First-principles data

DFT (r2SCAN) gives Cu2NiS3 (Cc) a second-order elastic constant C11 of 128 GPa, a second-order elastic constant C12 of 72.4 GPa, a second-order elastic constant C13 of 67.1 GPa, a second-order elastic constant C22 of 131 GPa, a second-order elastic constant C23 of 64.7 GPa and a second-order elastic constant C33 of 139 GPa.
HSE06 with spin–orbit coupling gives holes in CsK2Sc(PO4)2 (P-3m1) a S (300 K, doping 1e+18 cm⁻³) of 770 μV/K, a S (300 K, doping 1e+19 cm⁻³) of 571 μV/K, a S (300 K, doping 1e+20 cm⁻³) of 375 μV/K and a S (300 K, doping 1e+21 cm⁻³) of 186 μV/K.
hybrid DFT (HSE06) predicts that ordered Rb1.5Na0.5Se (Ibam) has a calculated VBM–CBM gap of 2.74 eV.
hybrid DFT (HSE06) gives a complex of Sc incorporated on the Zr sublattice and N incorporated on the O sublattice in monoclinic ZrO2 (remark: N_O–Sc_Zr(0) is lower with its parts further apart) a metastable donor level (+/0) above E_v of 2.26 eV, a metastable donor level (+/0) below E_c of 2.94 eV, a metastable acceptor level (0/-) above E_v of 2.30 eV and a metastable acceptor level (0/-) below E_c of 2.91 eV.
r²SCAN+rVV10 gives Ag2BeSnSe4 (I-4) a zz component of the Se electric-field-gradient tensor in its principal axis system of 26.3 ×10²¹ V/m² and an EFG asymmetry parameter η at the Se site of 0.29.
PBEsol+DMFT at 600 K with a fixed double counting predicts that NbVSe6 (Pm) (double counting: fixed, bands: pbesol, kelvin: 600) has a DMFT magnetic-ion character of the band-edge states (lesser of the two edge values, 0 if there is no gap or a broad band defines it) of 0.00 %.
DFT (r2SCAN) predicts that Sc3Cu4Si4 (Immm) has a minimum copper–silicon bond distance d_min of 2.24 Å, a minimum scandium–silicon bond distance d_min of 2.86 Å and a minimum scandium–copper bond distance d_min of 2.91 Å.
PET-MAD-S 1.6 (machine-learned potential) gives ordered Sr0.5Ca0.5AgP (P-3m1) an average volume per atom of 22.0 Å³ per atom.
DFT (r2SCAN) predicts that Ti3Zn2Al (P4/mmm) has a zz component of the Zn electric-field-gradient tensor in its principal axis system of -5.02 ×10²¹ V/m², an EFG asymmetry parameter η at the Zn site of 0.09, a Zn quadrupolar coupling constant C_Q (absolute value) of 14.8 MHz, a highest NQR transition frequency for Zn of 4.44 MHz, a zz component of the Al electric-field-gradient tensor in its principal axis system of -2.52 ×10²¹ V/m² and an EFG asymmetry parameter η at the Al site of 0.05.
DFT (r2SCAN) predicts that Zr2Pd9Bi (P4/mmm) has a (ρλ)_max (worst transport axis) of 67.8 ×10⁻¹⁶ Ω m².
PBEsol+SOC predicts that IrB (P-6m2) has a mean density of states in a window of roughly ±0.2 eV centred on E_F of 0.392 states/eV per atom.
HSE06 with spin–orbit coupling predicts that a GaAs0.4375Sb0.5625/In0.6875Ga0.3125As heterostructure, strained to InP (110) has a barrier height for electrons going from GaAs0.4375Sb0.5625 to In0.6875Ga0.3125As of -0.566 eV, a barrier height for holes going from GaAs0.4375Sb0.5625 to In0.6875Ga0.3125As of 0.372 eV, a calculated band gap E_g of GaAs0.4375Sb0.5625 of 0.695 eV and a calculated band gap E_g of In0.6875Ga0.3125As of 0.500 eV.
hybrid DFT (HSE06) predicts that Mg5MnCl12 (C2/m) has a calculated VBM–CBM gap of 5.58 eV.
r²SCAN shifted to the HSE06 gap gives Lu3IrO7 (P21/m) a calculated offset of the absorption onset above the band gap of 0.03 eV, a direct absorption onset at α = 10 μm⁻¹ of 1.93 eV, a direct absorption coefficient at 589 nm of 11 per μm and an ideal PCE at 0.5 μm absorber thickness (direct transitions only) of 25.8 %.
DFT (r2SCAN) predicts that K2ReF8 (Pnma) has a zz component of the Re electric-field-gradient tensor in its principal axis system of -19.1 ×10²¹ V/m², an EFG asymmetry parameter η at the Re site of 0.45, a Re quadrupolar coupling constant C_Q (absolute value) of 895 MHz and a highest NQR transition frequency for Re of 259 MHz.
r²SCAN+U and HSE06 gives GeV2O4F2 (Pnma) a highest polar longitudinal optical phonon frequency of 854 cm⁻¹.
DFT (r2SCAN) gives LuBi2O4I (P4/mmm) a Froehlich coupling parameter of the electron polaron of 1.21, an E_b (electron polaron) of 50 meV, a polaron-renormalized electron effective mass of 0.29 m_0 and an average LO phonon energy of 41 meV.
r²SCAN+U+rVV10 predicts that RbMnAuCl6 (C2) has a conduction-band effective mass along b of 2.0 m_0 and an effective mass of electrons at an angle of 2° to [101] of 7.5 m_0.
DFT (r2SCAN) predicts that LuInSe2 (R3m) (biaxially strained by +0.5% in the (0001) plane) (remark: without LO-TO splitting) has a maximum zone-center phonon frequency (no LO-TO splitting) of 167 cm⁻¹.
DFT (r2SCAN) predicts that cubic KY3F10 has an incompressibility of 94 GPa.
MS2 predicts that B35 FeGe has an a of 4.879 Å and a c of 4.035 Å. In the lab, it shows a = 4.998, c = 4.051 Å (single crystal, 293 K, single-crystal X-ray diffraction).
DFT (r2SCAN) predicts that Sr4Pt3Ga (Pmm2) has a reflectance at 450 nm of 44 %, a reflectance at 550 nm of 45 %, a reflectance at 633 nm of 43 % and a reflectance at 650 nm of 43 %.
DFT (r2SCAN) gives Ba2CaO3 (P-3m1) an effective mass of holes in the a–b plane of 3.4 m_0 and a hole effective mass along c of 1.7 m_0.
DFT (r2SCAN) predicts that LaFe2Al10 (Cmcm) has a minimum iron–aluminum bond distance d_min of 2.53 Å, a minimum Al–Al interatomic distance of 2.57 Å and a minimum lanthanum–aluminum bond distance d_min of 3.16 Å.